GaGe₆Te₈ (#148), (0001) surface plane; r²SCAN+rVV10; surface energy per unit area: 0.19 J/m^2
CrRu₅ (#38); r2SCAN meta-GGA; normalized volume derivative of the magnetic moment, (V/M)(dM/dV): 3.09; incompressibility K: 285 GPa
LaY2NC2 (P-3m1), -1% biaxial strain in the (0001) plane; r2SCAN meta-GGA; density of electronic states g(E) within roughly 0.2 eV on either side of the Fermi level: 1.050 states/eV per atom; strain energy Es: 2.562 meV per atom; avg. in-plane stress (+ = tension): -2.472 GPa
RbIn₄I₅ (#87); GGA-PBEsol; wavenumber of the lowest-lying optical phonon at the Brillouin zone centre (negative if imaginary): 18.67 cm⁻¹; ⟨ε∞⟩: 6.822; n∞ (orientational average): 2.612
V₁₂GaGe₃ (#47); r2SCAN meta-GGA; Drude plasma frequency: 3.03 eV; root-mean-square Fermi velocity: 1.98 ×10⁵ m/s; electrical resistivity times electron MFP: 11.5 ×10⁻¹⁶ Ω m²; minimum plasma frequency: 2.99 eV; largest principal plasma frequency: 3.05 eV; ρλ along the most favorable axis: 11.3 ×10⁻¹⁶ Ω m²
SnO (#19); r2SCAN meta-GGA (remark: signs depend on the cell's orientation); e14 coefficient: -0.19 C m⁻²; e25 coefficient: -0.38 C m⁻²; e36 coefficient: -0.12 C m⁻²
Ru₃Co₅ (#25); GGA-PBEsol; volume per atom: 11.5 A^3/atom
ScTiN (#187); GGA-PBEsol (remark: doubtful: the average over energy may be far from the value at the Fermi level itself, and can even change the other way); density of electronic states g(E) within roughly 0.2 eV on either side of the Fermi level: 0.488 states/eV per atom
foordite SnNb₂O₆, substitutional tungsten impurity at the niobium site; HSE06 hybrid DFT (remark: further charges may be stable); ε(+/0) − Ev: 1.91 eV; donor ionization energy (+/0): 0.60 eV
UNBr (#166); r²SCAN+rVV10; volume magnetization μ0M: 0.36 T; electron spin polarisation at εF: 100 %
FeNiRh₂Pt (#11); HSE06 hybrid DFT; calculated energy gap: 0.00 eV
CdI2-type VCl₂ (#164); optB86b-vdW (remark: in its own antiferromagnetic order); magnetization M: 0.00 μB per atom
Y₃Ir₂In₃ (#189); r2SCAN meta-GGA; Drude plasma frequency: 3.85 eV; root-mean-square Fermi velocity: 4.76 ×10⁵ m/s; electrical resistivity times electron MFP: 17.4 ×10⁻¹⁶ Ω m²; minimum plasma frequency: 3.34 eV; largest principal plasma frequency: 4.71 eV; ρλ along the most favorable axis: 12.7 ×10⁻¹⁶ Ω m²
A15 Nb₃In, substitutional gallium impurity at the niobium site, 1 in 24; HSE06 hybrid DFT; density of electronic states g(E) within roughly 0.4 eV on either side of the Fermi level: 0.846 states/eV per atom
W₅Mo₃ (#115); PET-MAD-S 1.6 (machine-learned potential); wavenumber of the lowest-lying optical phonon at the Brillouin zone centre (negative if imaginary): 88.79 cm⁻¹
CS2 (P42/mnm); DFT-LDA; volume per atom: 22.8 A^3/atom
TaNb₃Se₂ (#12); r2SCAN meta-GGA; DOS at the Fermi level: 0.50 per eV per atom
Ga2Te5 (C2/m); DFT-LDA; calculated energy gap: 0.45 eV; vs experimental value: Ga2Te5 (I4/m): smallest direct gap 1.36 eV (film, optical absorption corrected for scattering)
SrVSeO₆ (#163); r2SCAN meta-GGA; asymptotic Curie temperature: -110 K
BaCaGaGeN (P21/m); HSE06 hybrid DFT; calculated energy gap: 0.29 eV
Ti₇TaC₈ (#225); r2SCAN meta-GGA; plasma frequency: 4.5 eV; rms Fermi velocity √⟨v_F²⟩: 0.70 ×10⁶ m/s; spin-summed Fermi-level DOS: 0.16 per eV per atom; electron–phonon coupling constant λ: 0.30; transport electron-phonon coupling constant: 0.34; phonon energy ħω where cumulative λtr(ω) reaches λtr/2: 63 meV
Ag₂In₂SeS₃ (#5); r²SCAN+rVV10 and r²SCAN; Frohlich constant for electrons: 0.322; electron-polaron binding energy Eb: 9.5 meV; electron polaron effective mass: 0.12 m0; valence-band Fröhlich constant: 0.668; stabilisation energy of the hole polaron: 20 meV; mean longitudinal optical phonon energy: 30 meV
NiSnGe (#216); r2SCAN meta-GGA; DOS at the Fermi level: 0.35 per eV per atom
Cu₂InAlTe₄ (#121), substitutional silicon impurity at the aluminum site; r²SCAN+rVV10 with HSE06 band edges; ε(+/0) − Ev: 1.14 eV; donor ionization energy (+/0): 0.05 eV; acceptor ionization energy (0/-): 1.17 eV; Ec − ε(0/-): 0.02 eV
Ca₈Bi₃Sb₃ (#5); r²SCAN+rVV10; elastic stiffness constant C46: -2.1 GPa
InGaZnO₄ (#10), complex of a gallium-on-zinc antisite and a substitutional nitrogen impurity at the oxygen site, an ordered alloy; r2SCAN meta-GGA (remark: Ga_Zn–N_O(+4) may not be converged); ε(4+/+) − Ev: -0.57 eV
Pd3Cu (P63/mmc); SOGGA; volume per atom: 13.7 A^3/atom
ScCoIrSn (F-43m); r2SCAN meta-GGA; elastic stiffness constant C11: 229 GPa; elastic stiffness constant C12: 128 GPa; elastic stiffness constant C44: 98.5 GPa
Ti₄AuGa₂Al₉ (#139), (112) surface plane; r2SCAN meta-GGA; surface energy per unit area: 1.58 J/m^2
CaCu₂Zn₂ (#139); PET-OMat-S (machine-learned potential) (remark: without LO-TO splitting); highest optical phonon frequency at Γ: 206 cm⁻¹
Mn5Ge (Cmmm); r2SCAN meta-GGA; 3d-projected electron count per Mn site in the occupied bands: 5.7; normalized first moment of the occupied Mn 3d projected density of states about EF: -2.93 eV; 4s-projected electron count per Ge site in the occupied bands: 1.5; normalized first moment of the occupied Ge 4s projected density of states about EF: -9.52 eV; 4p-projected electron count per Ge site in the occupied bands: 3.5; normalized first moment of the occupied Ge 4p projected density of states about EF: -3.95 eV
DyHf₄O₂N₄ (#63), (010) surface plane; r2SCAN meta-GGA; vacuum work function: 4.61 eV